As4 Ba3 Ca3 P2 (P-62m, No. 189) by r2SCAN+rVV10 (remark: without LO-TO splitting) => highest zone-center phonon 300 cm⁻¹
Tb3GaO6 (Cmc21) by r²SCAN (remark: without LO-TO splitting) => highest zone-center phonon 673 cm⁻¹
2H-WSe2 (P63/mmc, No. 194) by GFN1-xTB (tight binding) (remark: without LO-TO splitting) => highest zone-center phonon 311 cm⁻¹; vs expt.: highest zone-centre phonon = 310 cm⁻¹ (resonant Raman scattering)
Co4 Ga3 Sn1 (P4/mmm, No. 123) by PET-OMat-S (machine-learned potential) (remark: without LO-TO splitting) => highest zone-center phonon 235 cm⁻¹
Ag2TiTeO6 (R3) by r²SCAN (remark: without LO-TO splitting) => highest zone-center phonon 669 cm⁻¹
LiAl4O5(OH)3 (Cm) by r²SCAN (remark: without LO-TO splitting) => highest zone-center phonon 2773 cm⁻¹
As2 Se3 (Pnma, No. 62) by rVV10 (remark: without LO-TO splitting) => highest zone-center phonon 250 cm⁻¹
Al1 Br4 Cs1 (Pnma, No. 62) by r2SCAN+rVV10 (remark: has imaginary modes; without LO-TO splitting) => highest zone-center phonon 430 cm⁻¹
C8H7NO2 (P21, No. 4) by PET-MAD-S 1.6+D3(BJ) (machine-learned potential) (remark: without LO-TO splitting) => highest zone-center phonon 3378 cm⁻¹
As1 Bi3 Ga3 In1 (Amm2, No. 38), -0.5% biaxial strain in the (001) plane by GGA-PBEsol (remark: without LO-TO splitting) => highest zone-center phonon 215 cm⁻¹
Be1 Hg3 Mg2 Se3 Te3 (Cm, No. 8) by PET-MAD-S 1.6 (machine-learned potential) (remark: without LO-TO splitting) => highest zone-center phonon 372 cm⁻¹
LaNiAl3 (I-4m2) by r²SCAN (remark: without LO-TO splitting) => highest zone-center phonon 400 cm⁻¹
ZrSe2 (R-3m) by r2SCAN+rVV10 (remark: without LO-TO splitting) => highest zone-center phonon 250 cm⁻¹
Rb1 S2 Sb1 (P-1, No. 2) by r2SCAN+rVV10 (remark: without LO-TO splitting) => highest zone-center phonon 351 cm⁻¹
Ag1 Hf1 W1 (P4/nmm, No. 129) by GGA-PBEsol (remark: without LO-TO splitting) => highest zone-center phonon 210 cm⁻¹
Ba2GaO3Cl (P4/nmm) by r2SCAN+D3(BJ) (remark: without LO-TO splitting) => highest zone-center phonon 609 cm⁻¹
C7H5KO5S (P-1, No. 2) by r2SCAN+rVV10 (remark: without LO-TO splitting) => highest zone-center phonon 3211 cm⁻¹
LiTi3S6 (P-3m1) by r2SCAN+rVV10 (remark: without LO-TO splitting) => highest zone-center phonon 432 cm⁻¹
ordered Ge1.5Sn1.5C (Cm, No. 8) by r²SCAN (remark: without LO-TO splitting) => highest zone-center phonon 601 cm⁻¹
chloromagnesite (MgCl2), +1.8% shear strain between [1-100] and [11-20] by optPBE-vdW (remark: without LO-TO splitting) => highest zone-center phonon 338 cm⁻¹
Ba1 Bi2 F12 (P1, No. 1) by r2SCAN+rVV10 (remark: without LO-TO splitting) => highest zone-center phonon 603 cm⁻¹
As1 Au1 Pb1 (P213, No. 198) by HSE (remark: without LO-TO splitting) => highest zone-center phonon 179 cm⁻¹
Y3RuAl3Sn2 (P-62m) by GGA-PBEsol (remark: without LO-TO splitting) => highest zone-center phonon 349 cm⁻¹
B1 Ir1 (P-6m2, No. 187) by DFT-LDA (remark: without LO-TO splitting) => highest zone-center phonon 574 cm⁻¹
Ta2O5 (Cmmm), +1.2% shear strain between [100] and [010] by GGA-PBEsol (remark: without LO-TO splitting) => highest zone-center phonon 855 cm⁻¹
ZnCd3STe3 (R3m) by PET-OMat-S (machine-learned potential) (remark: without LO-TO splitting) => highest zone-center phonon 254 cm⁻¹
Cd1 S1 Se5 Zn5 (Cm, No. 8), +2.4% shear strain between [001] and [010] by GGA-PBEsol (remark: without LO-TO splitting) => highest zone-center phonon 307 cm⁻¹
Co3 Ga4 Mn1 (P4/mmm, No. 123) by PET-OMat-S (machine-learned potential) (remark: without LO-TO splitting) => highest zone-center phonon 248 cm⁻¹
ordered OsSi0.75Ge0.25 (R3, No. 146) by GGA-PBEsol (remark: without LO-TO splitting) => highest zone-center phonon 468 cm⁻¹
Nb5 Sn2 V1 (P-4m2, No. 115) by PET-OMAD-S (machine-learned potential) (remark: without LO-TO splitting) => highest zone-center phonon 215 cm⁻¹
B2 W1 (R-3m, No. 166) by GGA-PBEsol (remark: without LO-TO splitting) => highest zone-center phonon 923 cm⁻¹
spinel CdAl2O4 by GGA-PBEsol (remark: without LO-TO splitting) => highest zone-center phonon 761 cm⁻¹